DFT results

[r2SCAN] Li2SiSeS2 in Cmc21, No. 36: field gradient Vzz (Se) = -32.0 ×10²¹ V/m², field gradient's asymmetry (Se) = 0.71, field gradient Vzz (S) = 12.5 ×10²¹ V/m², field gradient's asymmetry (S) = 0.05, quadrupole coupling size (S) = 20.9 MHz, highest NQR line (S) = 10.5 MHz
[r2SCAN+rVV10 shifted to the HSE06 gap] C14H14CdN6O3S2 in C2/c, No. 15: onset of direct absorption at 1 per μm = 4.04 eV, theoretical onset above band gap = 0.04 eV, onset of direct absorption at 10 per μm = 4.79 eV, direct absorption at 589 nm = 0.00 per μm, efficiency of an ideal solar cell 0.5 μm thick by direct absorption = 0.0 %
[r2SCAN+rVV10] C10H24AlN3 in P-1: energy above hull = 193 meV/atom, cohesive energy = 4.11 eV/atom, density = 1.20 g/cm³
[r2SCAN] SrFe2OS2 in Pmmn, No. 59: density = 4.13 g/cm³, energy above competing phases = -7 meV/atom, cohesive energy = 4.79 eV/atom
[r2SCAN] ZrAgAuZn in F-43m, No. 216: reflectance (450 nm) = 38 %, reflectance (550 nm) = 43 %, reflectance (633 nm) = 47 %, reflectance (650 nm) = 50 %
[r2SCAN shifted to the HSE06 gap] Eu2H2BrCl in P4mm: refractive index at long wavelengths = 2.03, electronic permittivity = 4.11, refractive index at 589 nm = 2.14, birefringence at long wavelengths = 0.042, birefringence at 589 nm = 0.077, onset of direct absorption at 1 per μm = 2.49 eV
[MGGAC] AgCrTe2(11-20) surface in R-3m, No. 166, film 7.9 angstroms in thickness: net moment = 0.75 μB per atom
[r2SCAN] BiTiNbO6 in P1, No. 1: theoretical least direct gap = 2.91 eV, theoretical band gap with spin-orbit coupling = 2.64 eV
[r2SCAN] PdSe2 in C2/m, No. 12: theoretical band gap = 0.00 eV [experiment: PdSe2 (Pbca): band gap = 0.4 eV (powder, resistivity)]
[r2SCAN+rVV10] C7H10Cl3NO4 in P31, No. 144: mean Bader basin volume (C) = 6.9 Å³, mean Bader basin volume (H) = 5.2 Å³, mean Bader basin volume (O) = 17.1 Å³, mean Bader basin volume (N) = 9.7 Å³, mean Bader basin volume (Cl) = 28.6 Å³
[HSE06+SOC] Sr3SeO6 in P21/c, No. 14, free holes (remark: The holes are so heavy that they may hop rather than move in bands, which the calculation assumes): Seebeck coefficient at 900 K (doping 1e+18 per cm³) = 909 μV/K, Seebeck coefficient at 900 K (doping 1e+19 per cm³) = 710 μV/K, Seebeck coefficient at 900 K (doping 1e+20 per cm³) = 512 μV/K, Seebeck coefficient at 900 K (doping 1e+21 per cm³) = 316 μV/K
[r2SCAN with HSE06 band edges] MgZnO2 in P3m1: p type limit above valence band = 0.22 eV, n type limit below conduction band = -1.26 eV
[r2SCAN] Tm2CdGe2 in P4/mbm, No. 127 (remark: 4f levels left out): theoretical band gap = 0.00 eV
[HSE06] MgZnSn2As4 in Pc, on the lattice of MgZnGe2As4 (remark: without LO-TO splitting): top optical phonon = 352 cm⁻¹
[r2SCAN+rVV10] indium tin oxide glass (In0.95Sn0.05O1.525) (remark: a learned potential made the glass): harmonic heat capacity (500 K) = 0.413 J/(g K), harmonic heat capacity (600 K) = 0.424 J/(g K)
[HSE06] AlAs in F-43m, S migration by the vacancy mechanism, zinc-blende, on As's site, paired with a vacancy of As, charge -2: migration barrier (in all three dimensions) = 2.76 eV, top of the highest hop in which the guest moves = 2.35 eV
[PBEsol] RbK2H2F in I4/mmm, No. 139, (001)-plane biaxial strain: -0.75%: lowest optical phonon at the zone centre (negative if imaginary) = 61.35 cm⁻¹, mean electronic relative permittivity = 2.604, long-wavelength refractive index (mean over directions) = 1.614, birefringence (extraordinary less ordinary index) = 0.004
[r2SCAN] Lu3Ni2Ge3 in Cmcm, No. 63: field gradient Vzz (Ni) = 2.85 ×10²¹ V/m², field gradient's asymmetry (Ni) = 0.78, quadrupole coupling size (Ni) = 11.2 MHz, highest NQR line (Ni) = 6.14 MHz
[r2SCAN+rVV10 and r2SCAN] MoSe2 in P-6m2: strongest Raman line = 246 cm-1, strongest Raman line percent of area = 70, strongest Raman line efficiency = 1700 ×10⁻⁹ per cm per sr, total Raman efficiency = 2500 ×10⁻⁹ per cm per sr, mean electronic permittivity = 11.19 [experiment: MoSe2 (2H, P63/mmc): electronic permittivity = 17.1 (in the basal plane, infrared reflectivity)]
[r2SCAN] Ta2NbV3AsP5 in Cm, No. 8: mean distance from Nb to its 6 nearest neighbours = 2.537 Å, mean distance from V to its 6 nearest neighbours = 2.440 Å
[PBEsol+DMFT at 600 K with a fixed double counting, paramagnetic] TiMnGe in P-62m, No. 189, double counting: fixed, bands: pbesol, kelvin: 600: paramagnet's gap by DMFT = 0.0 eV, paramagnet's largest lasting local moment along one axis by DMFT = 2.10 μB, largest instantaneous local moment along one axis by DMFT = 2.77 μB
[r2SCAN] CoRh5 in Pmmm, No. 47: plasma frequency = 5.27 eV, rms Fermi velocity = 3.30 ×10⁵ m/s, resistivity times mean free path = 6.57 ×10⁻¹⁶ Ω m², lowest plasma frequency = 4.14 eV, highest plasma frequency = 6.71 eV, resistivity times mean free path along best axis = 4.47 ×10⁻¹⁶ Ω m²
[r2SCAN] SmCu2O4 in C2/c, No. 15 (remark: 4f levels left out): energy above hull = 0.0 meV/atom, density = 7.18 g/cm³, net moment without 4f moments = 0.00 μB per formula unit
[r2SCAN] stannite Cu2CdSnSe4: compliances at 0 K (S11 + S12) = 16.0 1/TPa, compliances at 0 K (S13) = -10.6 1/TPa, compliances at 0 K (S33) = 27.3 1/TPa